Simulation summary

According to PBEsol, hexagonal HfWN₂ [P-6m2] has a formation energy of -1.1 eV/atom.
According to r2SCAN, trigonal Ba₃ZrSb₂O₉ [P3m1] has a formation energy of -2.7 eV/atom.
According to r2SCAN+U+rVV10, tetragonal Sr₂VO₃Cl [P4/nmm] has a formation energy of -2.9 eV/atom.
According to r2SCAN, MnFeCo4Ge2 [Amm2] has a formation energy of -0.2 eV/atom.
At the AM05 level, B2 YMg [Pm-3m] shows a formation energy of -0.1 eV/atom. In the lab, YMg (Pm-3m) shows a formation enthalpy of -25.2 kJ/mol (powder).
According to r2SCAN, tetragonal SrZn₂Ge₂ [I4/mmm] has a formation energy of -0.4 eV/atom.
At the PBEsol level, Lu2NiRu [Fm-3m] shows a formation energy of -0.4 eV/atom.
At the r2SCAN+rVV10 level, cubic Rb₂LiAlH₆ [Fm-3m] shows a formation energy of -0.4 eV/atom.
At the r2SCAN+U level, FeO2 [I-42d] shows a formation energy of -1.0 eV/atom.
According to r2SCAN+rVV10, K5AgP2 [R-3m] has a formation energy of -0.4 eV/atom.
At the r2SCAN level, monoclinic LaCO [C2/m] shows a formation energy of -2.1 eV/atom. Experiment gives LaCO (C2/m) a formation enthalpy of -1339 kJ/mol for La2O2C2 (CO equilibrium pressure over La2O3 + C).
At the r2SCAN level, Nb2BeBP [P-6m2] shows a formation energy of -0.9 eV/atom.
At the r2SCAN level, tetragonal LaAgSb₂ [P4/nmm] shows a formation energy of -0.8 eV/atom.
According to r2SCAN+U, orthorhombic Tl₂MnO₃ [Imma] has a formation energy of -1.2 eV/atom.
At the r2SCAN level, hexagonal ZrH₃ [P6₃/mmc] shows a formation energy of -0.5 eV/atom.
At the r2SCAN level, cubic Rb₂Pt [Fm-3m] shows a formation energy of 0.0 eV/atom.
At the AM05 level, cubic AuZnAs [F-43m] shows a formation energy of 0.1 eV/atom.
At the r2SCAN level, CuMnWO6 [P-421m] shows a formation energy of -1.8 eV/atom.
At the r2SCAN level, orthorhombic Rb₂AuBi [Cmcm] shows a formation energy of -0.5 eV/atom.
According to r2SCAN, triclinic Tl₄Cu₂Fe₄O₉ [P-1] has a formation energy of -1.2 eV/atom.
According to r2SCAN, orthorhombic La₄Mg₂PdSi₃ [Immm] has a formation energy of -0.7 eV/atom.
At the PBEsol level, hexagonal AgIn₃ [P-6m2] shows a formation energy of 0.0 eV/atom.
At the LDA level, tetragonal Mg₂SnGeP₄ [I-4] shows a formation energy of -0.3 eV/atom.
At the r2SCAN level, tetragonal Au₂GaAl₃ [P-4m2] shows a formation energy of -0.4 eV/atom.